Computed values

MnZn2As2 (Ima2) by r2SCAN → density 5.58 g/cc, E_hull (compound itself excluded from the hull) 0 meV per atom, cohesive energy E_c 2.67 eV atom⁻¹
orthorhombic MgO5Zr2 (Cmcm, no. 63), (100) face, MgO5Zr2 termination above MgO5Zr2 by r2SCAN → energy of occupied surface states above the valence band maximum 0.52 eV, mean in-plane tensile surface stress 1.3 N/m
SrFe12O19 (P63/mmc) by RPBE (remark: without LO-TO splitting) → highest-frequency Γ mode without LO–TO splitting 599 cm-1 [experimental value: SrFe12O19 (hexagonal M-type hexaferrite, P63/mmc): highest zone-centre phonon = 734 cm⁻¹ (film, 300 K, Raman)]
tetragonal Al2CuPd6 (P42/mnm, no. 136) by r2SCAN → density of electronic states at ε_F 0.38 per eV per atom
Co2Te2BrCl (Pmm2) by r2SCAN+rVV10 → Co 3d orbital occupancy per atom 7.8, normalized first moment of the occupied Co 3d projected density of states about E_F -1.30 eV, Te 5s orbital occupancy per atom 1.8, normalized first moment of the occupied Te 5s projected density of states about E_F -11.46 eV, Te 5p orbital occupancy per atom 4.1, normalized first moment of the occupied Te 5p projected density of states about E_F -3.31 eV
monoclinic In3S6Sb (P21/m, no. 11), negative charge carriers (e⁻) by HSE06 + SOC → S (300 K, doping 1e+18 cm⁻³) -542 μV/K, S (300 K, doping 1e+19 cm⁻³) -345 μV/K, S (300 K, doping 1e+20 cm⁻³) -155 μV/K, S (300 K, doping 1e+21 cm⁻³) -47 μV/K
orthorhombic Ir6NiV (Fmmm, no. 69) by r2SCAN → average net Bader charge per V atom 1.35 e, average net Bader charge per Ni atom 0.20 e, average net Bader charge per Ir atom -0.26 e
ZnPdTeO6 (P-31c), at 600 K by r2SCAN → median mean free path of heat-carrying phonons 15 nm, median group speed of heat-conducting phonon modes 3.2 km s⁻¹, median phonon scattering time for heat-carrying modes 4.7 ps
cubic BrCs4O12 (Im-3, no. 204) by r2SCAN → effective density of states for holes at T = 300 K 1.2e+20 cm^-3, energy separation to the next valence band of the same spin 0.00 eV, E_VBM − E_VBM(opposite spin) 0.43 eV
AgZnNbO4 (I-4), -0.75% biaxial strain in the (001) plane by r2SCAN → E(ε) − E(0) 0.240 meV per atom, average of the two in-plane principal stresses (tension taken as positive) -0.226 GPa
orthorhombic Ga4HfSc (Pmma, no. 51), (2,2) superlattice by LDA (remark: doubtful: it includes the strain energy of another functional's geometry) → heat of formation -0.50 eV atom⁻¹
Cr2Se2ICl (Pmm2) by r2SCAN+rVV10 → volume per atom 24.3 Å^3/atom
orthorhombic B4Ta3 (Immm, no. 71), temperature: 600 K by r2SCAN (remark: metallic, and in good metals electrons carry most of the heat; by r2SCAN, their part is 76 W/(m K) at 300 K; the lattice part leaves out scattering by electrons, so may be too high) → lattice thermal conductivity along the a axis 25 W/m-K, κ_lat (b axis) 20 W/m-K, κ_L along c 16 W/m-K
monoclinic Bi2O5Sr2 (P21/m, no. 11) by HSE06 → high-frequency dielectric constant 3.94, refractive index (RI) 1.98, birefringence magnitude 0.155, reflectance R (hν < E_g) 0.109, α_e 20.2 Å³ per formula unit
monoclinic FeRh2Se4 (Cm, no. 8) by r2SCAN → orbital-resolved DOS at E_F for Fe 3d (eV⁻¹ per Fe atom) 0.75, orbital-resolved DOS at E_F for Rh 4d (eV⁻¹ per Rh atom) 0.17, orbital-resolved DOS at E_F for Se 4p (eV⁻¹ per Se atom) 0.11
orthorhombic P4Sr5 (Cmce, no. 64) by r2SCAN+rVV10 → vib. free energy (50 K) 28 meV per atom, vib. free energy (100 K) 24 meV per atom, vib. free energy (200 K) 3 meV per atom, vib. free energy (298 K) -28 meV per atom, vib. free energy (600 K) -169 meV per atom, vib. free energy (1000 K) -414 meV per atom
BaSnO3 (R-3m) by r2SCAN → K_0 106 GPa [experimental value: BaSnO3 (Pm-3m): bulk modulus = 145.87 GPa (ceramic, 298 K, 95% dense, derived from measured E and G)]
HoTl(111)/La2Si2O7(001) by r2SCAN+rVV10 with HSE06 band edges (remark: this method failed a lab check: a barrier's change between two metals on one substrate; 4f levels left out) → electron barrier height 1.17 eV, hole barrier height 5.78 eV
tetragonal Hg4STe3 (P-4m2, no. 115) by HSE06 → theoretical band-gap energy 0.00 eV
Al4CON2 (I-42m), at 600 K by r2SCAN → median mean free path of heat-carrying phonons 27 nm, median group speed of heat-conducting phonon modes 5.7 km s⁻¹, median phonon scattering time for heat-carrying modes 4.5 ps
trigonal Ag2AlO4Sc (P-3m1, no. 164) by r2SCAN shifted to the HSE06 gap → refractive index at 589 nm (E ⊥ c) 2.31, RI at 589 nm (along c) 2.21
CrSnSbO6 (P42nm) by r2SCAN+U → shear modulus G 110 GPa, tensile modulus 283 GPa, Poisson ratio 0.28, density 6.38 g/cc, bulk modulus of elasticity 214 GPa, universal anisotropic index 1.5
ZrOs2 on GaSb(110) by r2SCAN → energy per unit interface area 0.73 J/m^2
spinel Co3S4, hydrogen interstitial defect by r2SCAN → single-atom hydrogen binding energy in the host -0.56 eV, partial atomic volume of a single added H atom -1.1 Å^3, Δμ_tot of the cell upon incorporation of a single H atom 1 μ_B
NaPuSn2Te4 (P2/m) by HSE06 → theoretical band-gap energy 1.00 eV
A15 Nb3Pt (Pm-3n, no. 223), (211) face by BEEF-vdW, on RPBE's structures → H adsorption energy (BEEF-vdW) -0.93 eV
orthorhombic F4Fe3O2 (Cmmm, no. 65) by r2SCAN+U → electron density-of-states effective mass 14 m₀, effective density of states in the conduction band at 300 K 1.3e+21 cm^-3, ΔE to next CB (same spin) 0.00 eV, energy distance to the bottom of the conduction band of opposite spin 0.58 eV, hole mass 10 m₀, valence band DOS mass 12 m₀
orthorhombic Ca2Te3Y (Immm, no. 71) by r2SCAN+rVV10 → width of the hyperbolic region 0.00 eV, average interband ε₂ between 800 and 2500 nm 1.3
orthorhombic BaGeSrZn (Amm2, no. 38) by HSE06 (remark: without LO-TO splitting) → highest-frequency Γ mode without LO–TO splitting 165 cm-1
triclinic CdCu2GeTe4 (P1, no. 1) by PBEsol → average DOS within approximately ±0.4 eV of the Fermi level 0.366 states/eV per atom, energy difference ΔE with respect to the I-42m ordered configuration 49.09 meV per atom
VB2(10-12)/GaSb(110) interface by r2SCAN+rVV10 (remark: this method failed a lab check: work of separation) → work per unit area to separate the interface into two free surfaces 2.20 J/m^2
cubic CsMg4Mn6O15 (Im-3m, no. 229) by HSE06 → theoretical band gap in one spin channel 5.31 eV